First-principles data

compound; symmetry; case; method; remark; result; observed
AgSn3; P-6m2, hexagonal; -; PBEsol; -; lowest optical phonon at the zone centre (negative if imaginary) 23.86 cm⁻¹; -
Gd3Cu4Ge4; Immm; -; r²SCAN; the magnetic order is undecided; "largest atomic moment 7.09 μB; magnetisation 0.00 T; size of the spin polarisation at Fermi level 0.0 %; lead of parallel spins over the best other order -6 meV per magnetic atom"; -
L12 Co3Ta; Pm-3m, cubic; -; PET-OMat-S (machine-learned potential); -; volume 12.0 Å³/atom; volume = 12.36 Å³/atom (diffraction)
KCuCr2Se4; C2; -; r²SCAN; the magnetic order is undecided; "largest atomic moment 3.00 μB; magnetisation 0.42 T; lead of parallel spins over the best other order 0.0 meV per magnetic atom"; -
half-Heusler LiCdAs; F-43m; -; r²SCAN+rVV10; -; magnetic moment 0.00 μB/atom; -
A15 V3Au; Pm-3n; -; r²SCAN; -; volume 14.2 Å³/atom; V3Au (Pm-3m): volume = 15.57 Å³/atom (diffraction)
GdTe3; Cmcm, orthorhombic; -; r²SCAN; -; density 7.17 g/cm³; -
fluorite CeO2; -; +1% strain applied along the [111] axis; PBEsol; -; lowest optical phonon at the zone centre (negative if imaginary) 272.9 cm⁻¹; -
AsI3; P-1, triclinic; -; r²SCAN+D4; -; density 4.80 g/cm³; AsI3 (hexagonal, R-3): density = 4.73 g/cm³ (298 K)
spinel CuRh2S4; Fd-3m; -; r²SCAN, from the optical spectrum; -; plasma energy of the free electrons 1.88 eV; -
ZrNbTlC; P-6m2; -; r²SCAN; -; "lowest plasma frequency of any direction 2.30 eV; highest plasma frequency of any direction 3.06 eV; root-mean-square Fermi velocity 4.10 10⁵ m/s; resistivity times mean free path 27.9 10⁻¹⁶ Ω m²; resistivity times mean free path, along the best axis 23.9 10⁻¹⁶ Ω m²; resistivity times mean free path, along the worst axis 42.1 10⁻¹⁶ Ω m²"; -
LiAgIn2Te4; I-4; -; vdW-DF-C09; -; volume 33.4 Å³/atom; -
N3NaTh2; Immm, orthorhombic; -; PBEsol; -; formation energy -1.35 eV/atom; -
AuCaP2Zn; P3m1, trigonal; -; PBEsol; -; magnetic moment 0.00 μB/atom; -
I4LiRb3; Pm-3m, cubic; -; rev-vdW-DF2; -; volume 45.6 Å³/atom; -
Al3Ba3GeH3Si2; R3, rhombohedral; -; PET-OMAD-S (machine-learned potential); -; "shear modulus (Hill average) 36.52 GPa; Young's modulus (Hill average) 87.50 GPa; highest zone-centre vibration of the computed cell 1220 cm⁻¹; energy of mixing from BaAlGeH and BaAlSiH in the P3m1 structure -0.054 meV/atom; Poisson's ratio (Hill average) 0.198; longitudinal speed of sound in a polycrystal 4.794 km/s"; -
YMn3CoB; P6/mmm; double counting: fixed, kelvin: 600; PBEsol+DMFT at 600 K with a fixed double counting, paramagnetic; -; "paramagnet's gap by DMFT 0.0 eV; paramagnet's largest lasting local moment along one axis by DMFT 2.5 μB; largest instantaneous local moment along one axis by DMFT 3.01 μB"; -
Ge2InY2; P4/mbm, tetragonal; -; r²SCAN, from the optical spectrum; -; plasma energy of the free electrons 3.63 eV; -
B1 MgSe; -; -; GW (G₀W₀@PBEsol); -; calculated band gap 2.85 eV; MgSe (zincblende, F-43m): band gap = 4.0 eV
La2MnNiO6; Fm-3m, cubic; -; spin Monte Carlo; -; net moment as a share of the spins' sum 100 %; -
F2HgSr; R-3m, rhombohedral; -; HSE06; -; calculated band gap 3.07 eV; -
LiCaN; Pnma; -; r²SCAN+rVV10; -; static dielectric constant 12.0; -
Hf2I4N2Pt; C2/m, monoclinic; -; HSE06; -; calculated band gap 1.67 eV; -
AcO3Ru; Pm-3m, cubic; double counting: following, kelvin: 600; PBEsol+DMFT at 600 K, paramagnetic; -; "paramagnet's gap by DMFT 0.0 eV; mass enhancement by DMFT 1.8; electronic heat capacity coefficient γ by DMFT, per formula unit 13.2 mJ/(mol K²); paramagnet's largest lasting local moment along one axis by DMFT 0.5 μB; largest instantaneous local moment along one axis by DMFT 1.34 μB"; -
rock-salt BaO; Fm-3m; at 6 GPa; PET-OMAD-S (machine-learned potential); -; bulk modulus 99 GPa; BaO (Fm-3m) at ambient pressure: bulk modulus = 70.7 GPa (298 K, adiabatic)
CsTl; I4/mmm, tetragonal; -; PBE; -; volume 52.9 Å³/atom; -
CaI4Sn; Pmm2, orthorhombic; -; derived from a calculation of effective masses (r²SCAN on HSE06+D3's structure, without spin-orbit coupling); -; mean hole mass within the layers in r2SCAN 0.49 mₑ; -
InRbSe2; I4/mcm, tetragonal; -; r²SCAN; -; magnetic moment 0.00 μB/atom; -
MoTe4W; P-6m2, hexagonal; -; HSE06; -; calculated band gap 1.24 eV; -
BaSb2O6; P-31m; -; HSE06; -; magnetic moment 0.00 μB/atom; -
Rh; Fm-3m; at 15 GPa; PET-OMAD-S (machine-learned potential); -; bulk modulus 384 GPa; Rh (Fm-3m) at ambient pressure: bulk modulus = 270.4 GPa (298 K, isothermal)
w-BN; P63mc; -; SCAN; -; calculated smallest direct gap 8.997 eV; BN (hexagonal (h-BN), P63/mmc): smallest direct gap = 6.4 eV (film, 300 K, photocurrent spectroscopy)